{"compound": "Ca5Zn4In", "space_group": "P4/mmm", "method": "r²SCAN", "free-carrier plasma frequency [eV]": 5.66, "rms electron group velocity at EF [×10⁵ m/s]": 7.36, "resistivity–mean free path product (ρλ) [×10⁻¹⁶ Ω m²]": 12.2, "ωp,min [eV]": 5.24, "largest principal value of ωp [eV]": 5.86, "ρλ product along the best axis [×10⁻¹⁶ Ω m²]": 11.3}
{"compound": "Al4C2SeS", "space_group": "I-4", "system": "Se on S's site, in the growth that favours it most", "method": "r²SCAN with HSE06 band edges", "midgap formation energy [eV]": -0.05}
{"compound": "InN7Sc4Y2", "space_group": "Imm2", "system": "neutral N vacancy (site 2 of 7), 28 atoms per supercell, pure elements as reference", "method": "GGA-PBEsol", "E_f [eV]": 2.2}
{"compound": "Cl4CsU", "space_group": "C2/c", "method": "r²SCAN+U", "site-projected magnetic moment of U [μB]": 2.63}
{"compound": "Mo2RhV5", "space_group": "I4/mmm", "method": "r²SCAN", "electronic density of states at the Fermi level N(EF) [per eV per atom]": 0.54}
{"compound": "O2S2Sr2Zr", "space_group": "I4/mmm", "method": "r²SCAN with spin–orbit coupling", "split-off energy Δso [eV]": 0.10, "valence-band spin splitting [meV]": 0.00, "valence-band spin-splitting strength αv [eV Å]": 0.00, "split-off gap in the conduction band [eV]": 0.073, "spin-orbit-induced spin splitting in the conduction band [meV]": 0.00}
{"compound": "Mo13Cr3", "space_group": "Amm2", "method": "r²SCAN", "rigidity modulus [GPa]": 120, "modulus of elasticity [GPa]": 307}
{"compound": "Ag2PtY3", "space_group": "P4/mmm", "method": "r²SCAN+rVV10", "N(E) within ~0.2 eV of EF [states/eV per atom]": 0.701}
{"compound": "PtS8Ti3", "space_group": "R-3m", "method": "r²SCAN with spin–orbit coupling", "remark": "The undoped crystal's own electrons and holes change the coefficient by 10 μV/K or more up to 10¹⁹ per cm³ at 600 K and up to 10²⁰ at 900 K, and the second set's often at heavier doping and lower temperature too. Those values hang on the gap, and on giving electrons and holes the same relaxation time. r2SCAN usually makes a gap too narrow. HSE06 gives these bands a gap of 0.74 eV", "intrinsic charge-carrier density (ni, 300 K) [cm⁻³]": 8.2e+16, "intrinsic charge-carrier density (ni, 600 K) [cm⁻³]": 5.1e+18, "intrinsic charge-carrier density (ni, 900 K) [cm⁻³]": 3.3e+19}
{"compound": "NiPtSi2", "space_group": "P21/m", "method": "r²SCAN", "bulk elastic modulus [GPa]": 188}
{"compound": "YOF", "space_group": "Pnma", "method": "GGA-PBEsol", "volume per atom [Å^3/atom]": 13, "lab value": "YOF (R-3m): volume = 13.10 Å³/atom (diffraction)"}
{"compound": "R-3m PtTe(0001) on P21/m MoTe2(001)", "method": "r²SCAN+rVV10", "work of separation (WoS) [J m⁻²]": 0.37, "minimum distance across the interface d_min [Å]": 3.66, "contact potential difference Φ(PtTe) − Φ(MoTe2) [eV]": -0.04}
{"compound": "aluminum boron oxide glass (Al0.71B0.29O1.5)", "method": "r²SCAN+rVV10", "remark": "a learned potential made the glass", "density [g/cc]": 2.92}
{"compound": "EuPd2As2", "space_group": "I4/mmm", "method": "r²SCAN", "smallest arsenic–arsenic separation d_min [Å]": 2.49, "minimum palladium–arsenic bond distance d_min [Å]": 2.54, "minimum europium–arsenic bond distance d_min [Å]": 3.30}
{"compound": "Pd7AuAs2", "space_group": "I4/mmm", "method": "r²SCAN", "interband contribution to ε2 at 0.5 eV": 90, "interband contribution to ε2 at 0.75 eV": 40, "interband contribution to ε2 at 1 eV": 31, "interband contribution to ε2 at 1.25 eV": 23, "interband contribution to ε2 at 1.5 eV": 17, "interband contribution to ε2 at 2 eV": 14}
{"compound": "CoNiP", "space_group": "P4/nmm", "system": "+3% equibiaxial strain in (100)", "method": "WC", "calculated Eg [eV]": 0.0}
{"compound": "TaNb", "space_group": "Pmm2", "method": "GGA-PBEsol", "bulk elastic modulus [GPa]": 195}
{"compound": "La6Pt2Sn", "space_group": "Immm", "method": "r²SCAN", "free-carrier plasma frequency [eV]": 1.97, "rms electron group velocity at EF [×10⁵ m/s]": 2.27, "resistivity–mean free path product (ρλ) [×10⁻¹⁶ Ω m²]": 31.3, "ωp,min [eV]": 1.79, "largest principal value of ωp [eV]": 2.27, "ρλ product along the best axis [×10⁻¹⁶ Ω m²]": 25.2}
{"compound": "C6H12N4O6", "space_group": "P21/c", "method": "r²SCAN", "band gap Eg neglecting spin-orbit coupling (r2SCAN) [eV]": 2.83}
{"compound": "Bi2Zr", "space_group": "Pnnm", "method": "r²SCAN+rVV10", "remark": "metallic, and in good metals electrons carry most of the heat", "B/G ratio": 1.76, "longitudinal wave speed cL [km s⁻¹]": 3.61, "transverse acoustic velocity [km s⁻¹]": 2.05, "vm [km s⁻¹]": 2.28, "θD [K]": 227, "minimum phonon thermal conductivity [W/(m K)]": 0.48}
{"compound": "CaHfO", "space_group": "Pmmn", "system": "no spin", "method": "r²SCAN", "calculated Eg [eV]": 0.0}
{"compound": "Ba2Ga4In3Zn", "space_group": "P-4m2", "method": "r²SCAN", "reflectance at 450 nm [%]": 60, "reflectance at 550 nm [%]": 59, "reflectance at 633 nm [%]": 59, "reflectance at 650 nm [%]": 58}
{"compound": "doubly ordered perovskite HoNaNiO6W", "method": "HSE", "remark": "4f moments left out", "maximum magnitude of the atomic-sphere moment μ(Ni) [μB]": 1.72}
{"compound": "Sb3O4Cl", "space_group": "P2/c", "method": "r²SCAN", "specific heat cv at 298 K [J/(g K)]": 0.359}
{"compound": "Hg3S4Se2Zn3", "space_group": "P3m1", "method": "B3PW91", "calculated Eg [eV]": 1.1}
{"compound": "AsCrTe", "space_group": "P213", "method": "r²SCAN", "largest phonon frequency in the Brillouin zone [cm^-1]": 254, "mean phonon frequency [cm^-1]": 168, "first-moment Debye temperature [K]": 322, "max. phononic bandgap width [cm^-1]": 46, "energy of zero-point lattice vibrations [meV per atom]": 31.2, "specific heat cv at 298 K [J/(g K)]": 0.277}
{"compound": "Mg14MnBi", "space_group": "P-6m2", "method": "r²SCAN", "total magnetic moment per atom [Bohr magnetons per atom]": 0.0}
{"compound": "NiTaTe2", "space_group": "P21/c", "method": "r²SCAN+rVV10", "electronic density of states N(EF) with SO coupling [per eV per atom]": 0.44}
{"compound": "Al16Pd7Ti6", "space_group": "Fm-3m", "method": "r²SCAN", "bare Drude plasma energy [eV]": 2.69, "lowest plasmon frequency [eV]": 17.20, "solar absorptance αs (opaque) [%]": 45, "T_vis of a 10 nm film [%]": 21, "mean interband ε″ (800–2500 nm)": 32}
{"compound": "ordered Sn0.5Ge0.5O2", "space_group": "I41md", "system": "Al substitutional on Ge", "method": "r²SCAN with HSE06 band edges", "remark": "further charges may be stable", "no. of unpaired electrons for defect charge 0": 1, "no. of unpaired electrons for defect charge -1": 0.00}
{"compound": "Br2Cl2HgK2", "space_group": "C2/m", "method": "r²SCAN", "calculated Eg [eV]": 2.6}
{"compound": "CdF6KZn", "space_group": "P312", "method": "r²SCAN", "average K Bader charge [e]": 0.92, "average Cd Bader charge [e]": 1.54, "average Zn Bader charge [e]": 1.68, "average F Bader charge [e]": -0.69}